By experiment, one obtains for NaCu4As2 (CaCu4P2 type, R-3m, hexagonal axes, 21 atoms per cell) a unit cell volume of 347.8 Å³.
Measurements on CuAl2 (θ, I4/mcm, 12 atoms per cell) yield a unit cell volume of 179.5 Å³.
By experiment, one obtains for EuIn2As2 (P63/mmc, Z = 2, single crystal, single-crystal X-ray diffraction) a unit cell volume of 274.2 Å³.
Measurements on NaBH8O7 (P-1, 34 atoms per cell, diffraction) yield a unit cell volume of 295.4 Å³.
Measurements on LuMn6Sn6 (P6/mmm, Z = 1) yield a unit cell volume of 236.2 Å³.
By experiment, one obtains for K (bcc, Im-3m, 2 atoms per cell) a unit cell volume of 149.7 Å³.
Measurements on Mn(SbO2)2 (P42/mbc, 28 atoms per cell, 300 K, neutron powder diffraction) yield a unit cell volume of 455 Å³.
Measurements on Bi4O7 (P-1, Z = 2, diffraction) yield a unit cell volume of 340.4 Å³.
By experiment, one obtains for YNi3Al9 (R32, hexagonal axes, 78 atoms per cell, single crystal, single-crystal X-ray diffraction) a unit cell volume of 1262 Å³.
Measurements on GaMo4Se8 (Imm2, 26 atoms per cell, 2 K, diffraction) yield a unit cell volume of 525.1 Å³.
Measurements on KAlH4 (orthorhombic, Pnma, 24 atoms per cell, Pnma setting, powder X-ray diffraction) yield a unit cell volume of 377.8 Å³.
Measurements on LuRu2 (C14, P63/mmc, 12 atoms per cell) yield a unit cell volume of 204.6 Å³.
By experiment, one obtains for GeRh2 (Pnma, Z = 4, diffraction) a unit cell volume of 164.7 Å³.
Measurements on LaAsS (Pnma, Z = 8, high-resolution synchrotron powder X-ray diffraction) yield a unit cell volume of 570.3 Å³.
By experiment, one obtains for K3NdSi6O15 (Pbam, Z = 4, diffraction) a unit cell volume of 1746 Å³.
By experiment, one obtains for Li2UMo2O10 (P-1, Z = 1, diffraction) a unit cell volume of 227.6 Å³.